DFT results

1. CaCuZnGe₂ [I-4m2, No. 119]: PET-OMat-S (machine-learned potential) (remark: without LO-TO splitting) top optical phonon 243 cm⁻¹
2. Y₃AuCu₂ [P4/mmm, No. 123]: PET-MAD-S 1.6 (machine-learned potential) (remark: without LO-TO splitting) top optical phonon 161 cm⁻¹
3. zinc-blende GaSb [F-43m]: PET-OMAD-S (machine-learned potential) (remark: without LO-TO splitting) top optical phonon 214 cm⁻¹ [experiment: highest zone-centre phonon 225.6 cm⁻¹ (zinc blende, Raman scattering)]
4. MgLa₂HfO₆ [R-3, No. 148]: DFT-PBEsol (remark: without LO-TO splitting) top optical phonon 707 cm⁻¹
5. glaserite-type K₃YbV₂O₈: DFT-r2SCAN (remark: without LO-TO splitting) top optical phonon 965 cm⁻¹
6. huangite (CaAl₆(SO₄)₄(OH)₁₂): r2SCAN+rVV10 (remark: without LO-TO splitting) top optical phonon 3654 cm⁻¹
7. Sn3Pb3Si2 [P3m1]: DFT-r2SCAN (remark: without LO-TO splitting) top optical phonon 408 cm⁻¹
8. A15 Zr₃Sn: DFT-r2SCAN (remark: without LO-TO splitting) top optical phonon 240 cm⁻¹
9. Li₂MgCl₄ [Cmmm, No. 65]: PET-MAD-S 1.6+D3(BJ) (machine-learned potential) (remark: without LO-TO splitting) top optical phonon 396 cm⁻¹
10. MgGdPtGe₂ [I-4m2, No. 119]: DFT-PBEsol (remark: without LO-TO splitting) top optical phonon 310 cm⁻¹
11. In₃GaSe₃S [Cm, No. 8], under uniaxial strain of +1.5% in the [001] direction: SevenNet-0+D3(BJ) (machine-learned potential) (remark: without LO-TO splitting) top optical phonon 265 cm⁻¹
12. MnAgZnIn [P4mm, No. 99], under uniaxial strain of -1.5% in the [110] direction: DFT-PBEsol (remark: doubtful: it relaxed to a cell whose proportions differ from the given one's by over 8%; without LO-TO splitting) top optical phonon 221 cm⁻¹
13. Ni2CuIn [P4/mmm]: DFT (LDA) (remark: without LO-TO splitting) top optical phonon 259 cm⁻¹
14. NbOsAs [F-43m, No. 216]: DFT-r2SCAN (remark: without LO-TO splitting) top optical phonon 217 cm⁻¹
15. Sr₂Ru₄Si₂AsP [Amm2, No. 38], under uniaxial strain of -2% in the [010] direction: MACE-MPA-0 (machine-learned potential) (remark: without LO-TO splitting) top optical phonon 363 cm⁻¹
16. GaSeH [P1, No. 1]: rev-vdW-DF2 (remark: without LO-TO splitting) top optical phonon 4724 cm⁻¹
17. CsKTeSe [P3m1, No. 156]: PET-OMat-S (machine-learned potential) (remark: without LO-TO splitting) top optical phonon 214 cm⁻¹
18. BaAgZnF₆ [C2, No. 5]: DFT-r2SCAN (remark: without LO-TO splitting) top optical phonon 432 cm⁻¹
19. RbInAsH [P63mc]: vdW-DF3-opt1 (remark: without LO-TO splitting) top optical phonon 1464 cm⁻¹
20. CsCuC₂ [P4/mmm, No. 123]: DFT (LDA) (remark: without LO-TO splitting) top optical phonon 1999 cm⁻¹ [experiment: CsCuC2 (P42/mmc): highest zone-centre phonon 1945 cm⁻¹ (powder, Raman)]
21. SrBa4Se4S [Immm]: PET-OMat-S (machine-learned potential) (remark: without LO-TO splitting) top optical phonon 205 cm⁻¹
22. Pt7Ag [Fm-3m]: PET-OMat-S (machine-learned potential) (remark: without LO-TO splitting) top optical phonon 205 cm⁻¹
23. TaCoCu₄ [F-43m, No. 216]: MACE-MPA-0 (machine-learned potential) (remark: without LO-TO splitting) top optical phonon 345 cm⁻¹
24. GeSi2As4 [I-42m]: DFT-r2SCAN (remark: without LO-TO splitting) top optical phonon 427 cm⁻¹
25. Hg2CdZnS4 [I-42m]: DFT-r2SCAN (remark: without LO-TO splitting) top optical phonon 296 cm⁻¹
26. SrNi₂Si₂ [I4/mmm, No. 139]: DFT-PBEsol (remark: without LO-TO splitting) top optical phonon 352 cm⁻¹
27. BeCdGeS₃O [P1, No. 1], biaxial ε∥ = -2%, (010) plane: DFT-r2SCAN (remark: without LO-TO splitting) top optical phonon 824 cm⁻¹
28. AgCd₂InS₄ [I-42m, No. 121], biaxial ε∥ = -3%, (001) plane: DFT-HSE06 (remark: without LO-TO splitting) top optical phonon 325 cm⁻¹
29. GeSi3 [P-6m2]: GFN1-xTB (tight binding) (remark: without LO-TO splitting) top optical phonon 441 cm⁻¹ [experiment: Si0.75Ge0.25 (diamond-type random alloy, Fd-3m): highest zone-centre phonon 502 cm⁻¹ (film, 300 K, Raman scattering)]
30. Mg₂Zn₂Se₃Te [Pm, No. 6]: PET-OMAD-S (machine-learned potential) (remark: without LO-TO splitting) top optical phonon 300 cm⁻¹
31. melilite-type Eu₂MnSi₂O₇: r2SCAN+U (remark: without LO-TO splitting) top optical phonon 1011 cm⁻¹
32. SrRu2GeP [I4mm]: PET-OMat-S (machine-learned potential) (remark: without LO-TO splitting) top optical phonon 353 cm⁻¹